Compound & Space group & Theory & Calculated band gap [eV] & observed \\
\hline
EuAgMo2O8 & I-4 & DFT-HSE06 & 1.96 & - \\
alpha-GeTe & #160 & DFT-HSE06 & 0.77 & band gap = 0.6 eV (distorted rock salt) \\